At the PBEsol, harmonic, at constant volume level, tetragonal thallium indium selenide (TlInSe2) (element: Tl) shows a vibrational heat capacity at 298 K from PBEsol harmonic phonon calculations of 97.2 J/(mol K). At the GGA-PBEsol level, platinous sulfide (PtS) (space group P4₂/mmc) (at p = 5 GPa) shows a 298.15 K entropy of 55.22 J/(mol K). Experimentally, PtS (P42/mmc) at ambient pressure has a standard entropy of 55.1 J/(mol K) (298 K). At the PBEsol, quasi-harmonic to first order, at constant pressure, with the electrons' part, if any level, La₂Hg₂Cd₁₂Zn₃ (space group R3̄m) shows an isobaric heat capacity Cp at 300 K (PBEsol) of 492 J/(mol K). At the GGA-PBEsol level, LiH (space group Fm-3m) (remark: doubtful) shows an average linear CTE at 300 K of 27.14 10⁻⁶/K, a thermodynamic Grüneisen parameter γth at 300 K of 1.087, a CP(T = 300 K) of 27.36 J/(mol K) and a 298.15 K entropy of 18.026 J/(mol K). In the lab, it shows a linear thermal expansion coefficient of 36.1 10⁻⁶/K (NaCl type, 293 K, true coefficient, dilatometry), a heat capacity of 27.9 J/(mol K) (298.15 K) and a standard entropy of 20.01 J/(mol K) (298 K). According to r2SCAN, harmonic, La2MgGeO6 (space group R-3) (element: La) has an upper edge divided by lower edge of the lowest-frequency gap in the r2SCAN phonon spectrum (set to 1 without a gap) of 1.07, a ZPVE (r²SCAN) of 63.5 meV per atom, an entropy of lattice vibrations at 298 K at the r2SCAN level of 203 J/(mol K), an average vibrational frequency of La (r2SCAN) of 130 1/cm, a ⟨F⟩_La (r²SCAN) of 184 N/m and a single-axis r.m.s. atomic displacement √⟨u²⟩ of La at T = 0 K (r2SCAN meta-GGA) of 0.0333 Å. According to GGA-PBEsol, half-Heusler VFeSb has a wavenumber of the lowest-lying optical phonon at the Brillouin zone centre (negative if imaginary) of 223.1 1/cm, an average linear CTE at 300 K of 7.378 10⁻⁶/K, a thermodynamic Grüneisen parameter γth at 300 K of 1.653, a CP(T = 300 K) of 68.34 J/(mol K) and a 298.15 K entropy of 81.12 J/(mol K). According to a learned potential, harmonic, at constant volume, on a structure that the potential relaxed and DFT didn't, CsCaInSe₃ (space group Cmcm) (element: Cs) has a MLIP harmonic CV(298 K) of 144.0 J/(mol K). According to GGA-PBEsol, rock-salt CsF (space group Fm-3m) (at 3 GPa) has a CP(T = 300 K) of 49.18 J/(mol K) and a 298.15 K entropy of 85.60 J/(mol K). As measured, CsF (Fm-3m) at ambient pressure has a heat capacity of 51.1 J/(mol K) (298 K) and a standard entropy of 92.8 J/(mol K) (298.15 K, evaluated compilation). At the a learned potential, harmonic, at constant volume, on a structure that the potential relaxed and DFT didn't level, Zr(SCN)2S (space group P-1) shows a MLIP harmonic CV(298 K) of 148.8 J/(mol K). At the r2SCAN, harmonic level, KCdP (space group P6̄m2) (element: K) shows an upper edge divided by lower edge of the lowest-frequency gap in the r2SCAN phonon spectrum (set to 1 without a gap) of 1.61, a ZPVE (r²SCAN) of 26.2 meV per atom, an entropy of lattice vibrations at 298 K at the r2SCAN level of 120.0 J/(mol K), an average vibrational frequency of K (r2SCAN) of 102 1/cm, a ⟨F⟩_K (r²SCAN) of 25 N/m and a single-axis r.m.s. atomic displacement √⟨u²⟩ of K at T = 0 K (r2SCAN meta-GGA) of 0.0671 Å. According to a learned potential, harmonic, on a structure that the potential relaxed and DFT didn't, CsNb₂O₅H (space group I4₁md) has a first phononic band gap edge ratio from a machine-learned interatomic potential (upper/lower, 1 when there is no gap) of 1.11, a vibrational zero-point energy calculated with a machine learning force field of 77.2 meV per atom and a vibrational entropy at 298 K from a machine-learning potential of 202.5 J/(mol K). At the PBEsol, quasi-harmonic to first order, at constant pressure, with the electrons' part, if any level, metacinnabar (mercury(II) sulfide) (HgS) shows an isobaric heat capacity Cp at 300 K (PBEsol) of 47.2 J/(mol K). As measured, it has a heat capacity of 48.8 J/(mol K) (sphalerite, 300 K). According to PET-OMAD-S (machine-learned potential), AlB2-type tantalum diboride (TaB2) (space group P6/mmm) (at p = 9 GPa) has a 298.15 K entropy of 45.51 J/(mol K). In the lab, TaB2 (P6/mmm) at ambient pressure shows a standard entropy of 44.4 J/(mol K) (298 K). At the PET-MAD, harmonic (on a structure that the potential relaxed and DFT didn't) level, CaTa4H5 (space group I-4m2) (element: H) shows a first phononic band gap edge ratio from a machine-learned interatomic potential (upper/lower, 1 when there is no gap) of 3.33, a vibrational zero-point energy calculated with a machine learning force field of 121.3 meV per atom, a vibrational entropy at 298 K from a machine-learning potential of 180 J/(mol K), a MLIP harmonic CV(298 K) of 135 J/(mol K) and a hydrogen phonon band centre from a machine-learned interatomic potential of 1151 1/cm. According to PET-OMAD-S (machine-learned potential), InAlP₂ (space group P4̄m2) has a wavenumber of the lowest-lying optical phonon at the Brillouin zone centre (negative if imaginary) of 88.70 1/cm, an average linear CTE at 300 K of 3.232 10⁻⁶/K, a thermodynamic Grüneisen parameter γth at 300 K of 0.449, a CP(T = 300 K) of 87.16 J/(mol K) and a 298.15 K entropy of 109.40 J/(mol K). At the PBEsol, quasi-harmonic to first order, at constant pressure, with the electrons' part, if any level, Yb2Sn (space group P63/mmc) shows an isobaric heat capacity Cp at 300 K (PBEsol) of 78.0 J/(mol K). According to a learned potential, harmonic, at constant volume, on a structure that the potential relaxed and DFT didn't, Y22Al23B18 (space group P-3m1) has a MLIP harmonic CV(298 K) of 1304 J/(mol K). At the PBEsol, harmonic level, ThAu₂Ga₂ (space group I4/mmm) (element: Au) shows a ratio of upper to lower edge frequency of the lowest phonon band gap (PBEsol, 1 if no gap) of 1.12, an E_ZPE from PBEsol phonons of 20.6 meV per atom, a harmonic lattice entropy at 298 K from PBEsol phonons of 227.0 J/(mol K), an Au-projected mean phonon frequency from PBEsol of 89 1/cm, a PBEsol average force constant of gold of 129 N/m and an Au RMS thermal displacement per Cartesian direction at 0 K from PBEsol of 0.038 Å. At the r2SCAN, quasi-harmonic to first order, at constant pressure level, Gd₂Th₅O₁₃ (space group P1) shows a Cp(300 K) from r2SCAN of 420 J/(mol K). According to PET-OMAD-S (machine-learned potential), BeTiSi (space group P6₃/mmc) has a wavenumber of the lowest-lying optical phonon at the Brillouin zone centre (negative if imaginary) of 245.8 1/cm, an average linear CTE at 300 K of 7.837 10⁻⁶/K, a thermodynamic Grüneisen parameter γth at 300 K of 1.037, a CP(T = 300 K) of 57.33 J/(mol K) and a 298.15 K entropy of 50.73 J/(mol K). According to GGA-PBEsol, Rh₃Pt (space group Pm3̄m) has an average linear CTE at 300 K of 7.789 10⁻⁶/K, a thermodynamic Grüneisen parameter γth at 300 K of 2.345, a CP(T = 300 K) of 100.12 J/(mol K) and a 298.15 K entropy of 131.60 J/(mol K). According to PET-OMAD-S (machine-learned potential), Ta2TiB6 (space group R-3m) has an average linear CTE at 300 K of 6.812 10⁻⁶/K, a thermodynamic Grüneisen parameter γth at 300 K of 1.698, a CP(T = 300 K) of 145.53 J/(mol K) and a 298.15 K entropy of 120.33 J/(mol K). At the PET-OMAD-S (machine-learned potential) level, cubic gallium(III) antimonide (GaSb) (at p = 1 GPa) shows an average linear CTE at 300 K of 5.200 10⁻⁶/K, a thermodynamic Grüneisen parameter γth at 300 K of 0.583, a CP(T = 300 K) of 47.70 J/(mol K) and a 298.15 K entropy of 78.20 J/(mol K). Experiment gives GaSb (F-43m) at ambient pressure a Grüneisen parameter of 0.75 (high-temperature value, thermal expansion), a heat capacity of 11.6 cal/(mol K) (298 K, calorimetry) and a standard entropy of 18.18 cal/(mol K) (298.15 K). Experiment gives GaSb (cubic, F-43m) at ambient pressure a linear thermal expansion coefficient of 6.1 10⁻⁶/K (single crystal, 300 K). At the PBEsol+DMFT at 600 K with a fixed double counting, paramagnetic level, rock salt vanadium(III) nitride (double counting: fixed, kelvin: 600) shows a theoretical paramagnetic-phase band gap from dynamical mean-field theory of 0.0 eV, a DMFT mass enhancement of 1.6, an electronic specific heat coefficient γ per formula unit from dynamical mean-field theory of 6.6 mJ/(mol K²), a largest long-lived local moment along one axis in paramagnetic DMFT of 0.5 μ_B and a largest DMFT instantaneous local moment m_inst along the spin quantisation axis of 1.81 μ_B. As measured, VN (B1, Fm-3m) has a Sommerfeld coefficient of 8.6 mJ/(mol K²) (low-temperature specific heat). As measured, VN (NaCl type, Fm-3m) has a band gap of 0 eV (a metal, no gap). At the PBEsol, harmonic, at constant volume level, YO(OH) (space group Pmn21) shows a vibrational heat capacity at 298 K from PBEsol harmonic phonon calculations of 69.6 J/(mol K). At the r2SCAN+rVV10, harmonic level, RuRhSb₂ (space group P2₁/m) (element: Sb) shows an upper edge divided by lower edge of the lowest-frequency gap in the r2SCAN phonon spectrum (set to 1 without a gap) of 1, a ZPVE (r²SCAN) of 29.6 meV per atom, an entropy of lattice vibrations at 298 K at the r2SCAN level of 135.2 J/(mol K), an average vibrational frequency of Sb (r2SCAN) of 156 1/cm, a ⟨F⟩_Sb (r²SCAN) of 193 N/m and a single-axis r.m.s. atomic displacement √⟨u²⟩ of Sb at T = 0 K (r2SCAN meta-GGA) of 0.032 Å. According to PET-MAD, harmonic, on a structure that the potential relaxed and DFT didn't, TlGaSn₂Se₆ (space group P1) (element: Tl) has a first phononic band gap edge ratio from a machine-learned interatomic potential (upper/lower, 1 when there is no gap) of 1.47, a vibrational zero-point energy calculated with a machine learning force field of 23.4 meV per atom, a vibrational entropy at 298 K from a machine-learning potential of 455 J/(mol K), a thallium phonon band centre from a machine-learned interatomic potential of 22 1/cm and a force constant averaged over Tl atoms (ML potential) of 8 N/m. According to PBEsol, quasi-harmonic to first order, at constant pressure, with the electrons' part, if any, ScAl₂C₂ (space group P3̄m1) has an isobaric heat capacity Cp at 300 K (PBEsol) of 91.5 J/(mol K). At the PET-OMAD-S (machine-learned potential) level, TaV₃ (space group Fm3̄m) shows an average linear CTE at 300 K of 9.873 10⁻⁶/K, a thermodynamic Grüneisen parameter γth at 300 K of 1.762, a CP(T = 300 K) of 96.00 J/(mol K) and a 298.15 K entropy of 137.48 J/(mol K). According to GGA-PBE, rock salt potassium bromide (KBr) has an average linear CTE at 300 K of 43.60 10⁻⁶/K, a thermodynamic Grüneisen parameter γth at 300 K of 1.634, a CP(T = 300 K) of 52.32 J/(mol K) and a 298.15 K entropy of 99.44 J/(mol K). Experimentally, it has a linear thermal expansion coefficient of 38.5 10⁻⁶/K (cubic, 300 K), a Grüneisen parameter of 1.45, a heat capacity of 52.3 J/(mol K) (298 K) and a standard entropy of 95.9 J/(mol K) (298.15 K, evaluated compilation). According to PET-OMAD-S (machine-learned potential), MgCdTe₂ (space group P3m1) has a 298.15 K entropy of 174.00 J/(mol K). According to PET-OMAD, anharmonic (SCPH), at 300 K (on a structure that the potential relaxed and DFT didn't), Ag₂SrCaCl₆ (space group R3̄) (temperature: 300) has a MLIP-based SCPH volume V at T = 300 K of 26.96 Å^3/atom and a SCPH vibrational entropy S_vib at 300 K (MLIP) of 425 J/(mol K).